DFT results

According to DFT (PBE), MnCoAs (Pnma) has a density of 8.13 g/cm³, an energy above competing phases of -52 meV/atom, a cohesive energy of 4.21 eV/atom and a states at Fermi level of 0.33 per eV per atom. At the r²SCAN+rVV10 level, Mg2O6ScTa (R-3) shows a density of 5.62 g/cm³, an energy above competing phases of 21 meV/atom and a cohesive energy of 6.64 eV/atom. At the PW91 level, Li2BiNbO6 (R-3) (on the lattice of Li2TaNbO6) shows a calculated smallest direct gap of 1.910 eV. As measured, MgTe (P63mc) has a band gap of 3.49 eV (β, wurtzite, direct). At the HSE06@PBE level, wurtzite MgTe shows a calculated band gap of 3.3 eV. At the r²SCAN+rVV10 level, Cl4CuNbO (P4/n) shows a density of 3.71 g/cm³, an energy above competing phases of 27 meV/atom and a cohesive energy of 4.28 eV/atom. At the r2SCAN meta-GGA level, B5Co2CrFe2 (P21/m) (remark: the magnetic order is undecided) shows a largest atomic moment of 2.09 μB and a lead of parallel spins over the best other order of -3 meV per magnetic atom. At the r2SCAN meta-GGA level, Co4ScSi4Y (P4/mmm) shows a density of 5.75 g/cm³, an energy above competing phases of 4 meV/atom, a cohesive energy of 5.31 eV/atom and a states at Fermi level of 0.39 per eV per atom. In experiments on Li3NbO4 (phase not stated), the static permittivity is 15.8 (ceramic, at microwave frequency, sintered at 930 °C for 2 h). According to r2SCAN meta-GGA, Li3NbO4 (Pmn21) has a static permittivity of 6. According to r²SCAN, of the electrons alone, at long wavelengths, GeK4P4S12 (C2/c) has a birefringence of 0.187 and a refractive index of 2.042. At the DFT (PBEsol) level, AlBN2 (P3m1) (+1.2% biaxial strain in the (10-10) plane) shows a longitudinal speed of sound in a polycrystal of 11.32 km/s, a transverse speed of sound in a polycrystal of 6.485 km/s and an elastic Debye temperature of 1057 K. At the DFT (PBEsol) level, LiPt7 (Fm-3m) (on the lattice of Pt7Cu) shows a resistivity at 300 K of 10 μΩ cm. According to PBEsol+DMFT at 600 K with a fixed double counting, Cr5Ga3 (I4/mcm) (double counting: fixed, kelvin: 600) has a magnetic ions' share of the states at the poorer edge of the gap by DMFT, taken as 0 if there is no gap or a wide band sets it of 0.0 %. According to the learned potential PET-MAD, at its own relaxed structure and not DFT's, W2BeB (Amm2) has a volume in a learned potential, at its own relaxed structure of 10.78 Å³ per atom, a formation energy in a learned potential, at its own relaxed structures of -0.365 eV per atom and an energy above rivals in a learned potential, at its own relaxed structures of -31 meV per atom. According to r2SCAN meta-GGA, BOs3SiTi (P-62m) has a net moment of 0.0 μB per atom. At the r²SCAN+rVV10 level, ScPdP (F-43m) shows a bulk modulus of 131 GPa. According to DFT (PBEsol), cubic CTa (at 2 GPa) (remark: without LO-TO splitting) has a top optical phonon of 572 cm⁻¹. At the DFT-LDA level, ScPd2Ga (Fm-3m) shows a lowest optical phonon at the zone centre (negative if imaginary) of 100.9 cm⁻¹. According to r2SCAN meta-GGA, Ba2Cd3Zn (P21/m) has an energy of formation of -0.3 eV per atom. Measurements on Ga2Pt (Fm-3m) find a volume of 17.21 Å³/atom (diffraction). At the DFT (PBEsol) level, fluorite-type Ga2Pt shows a volume of 17 Å³ per atom. According to DFT (PBEsol), Be2N2Zn (R-3m) has a density of 4.51 g/cm³. According to MACE-MPA-0 (machine-learned potential), Mn3O4 (I41/amd) (-1.5% uniaxial strain along [001]) (remark: not the ground state) has an energy relative to the unstrained cell of 0.602 meV/atom and a uniaxial stress, positive in tension of -1.059 GPa. At the DFT (PBE) level, InO3W (Pm-3m) (started as Pm-3m) shows an energy of formation of -1.6 eV per atom. According to r2SCAN meta-GGA, AlNbRu2 (Fm-3m) has a density of 9.18 g/cm³, a cohesive energy of 6.40 eV/atom and a states at Fermi level of 0.04 per eV per atom. At the r2SCAN meta-GGA level, N2O3W2 (Pmmn) shows a net moment of 0.0 μB per atom. As measured, GeS (Pnma) has a band gap of 1.8 eV (300 K). At the rev-vdW-DF2 level, GeS (Pca21) shows a calculated band gap of 1.0 eV. At the r2SCAN meta-GGA level, Li3ScZn4 (I-42d) shows a calculated band gap of 0.0 eV. At the WC level, FeNb4S8 (F-43m) shows a density of states within about 0.4 eV of the Fermi level of 0.703 states/eV per atom, a spin polarisation near the Fermi level of -44.39 % and a largest spin moment on one atom of 3.376 μB. At the PBEsol+DMFT at 600 K with a fixed double counting level, Cu3LaO12Ru4 (Im-3) (double counting: fixed, kelvin: 600) shows a magnetic ions' share of the states at the poorer edge of the gap by DMFT, taken as 0 if there is no gap or a wide band sets it of 0.0 %. According to HSE06 hybrid DFT, a two-dimensional (2D) nanosheet of PtS6TiZr has a calculated band gap of 1.7 eV. When O2Ti (I41/amd) is measured, the thermal conductivity is 13.9 W/(m K) (film, 345 nm, in the basal plane, 295 K, beam-offset time-domain thermoreflectance) and the thermal conductivity is 4.3 W/(m K) (film, 345 nm, along c, 295 K, time-domain thermoreflectance). When O2Ti (anatase, I41/amd) is measured, the thermal conductivity is 5.7 W/(m K) (300 nm polycrystalline sputtered film, through-thickness, electrical conductivity below 3 S/m, pulsed light heating thermoreflectance). At the DFT (PBEsol) level, anatase (O2Ti) (+2% biaxial strain in the (001) plane) shows a lowest optical phonon at the zone centre (negative if imaginary) of 97.35 cm⁻¹, a mean lattice thermal conductivity at 300 K of 5.838 W/(m K), a lattice thermal conductivity across the c axis at 300 K of 6.958 W/(m K), a lattice thermal conductivity along the c axis at 300 K of 3.598 W/(m K) and a mean lattice thermal conductivity at 300 K with a single isotope of each element of 5.847 W/(m K). Measurements on Cu2O (Pn-3m) at ambient pressure find a volume of 12.96 Å³/atom (diffraction). According to rigid-ion Morse (force field), cuprite Cu2O (at 16 GPa) has a volume of 12 Å³ per atom. In the lab, OZn (F-43m) shows a band gap of 3.27 eV (zinc blende). At the B3LYP level, OZn (F-43m) shows a calculated smallest direct gap of 2.447 eV.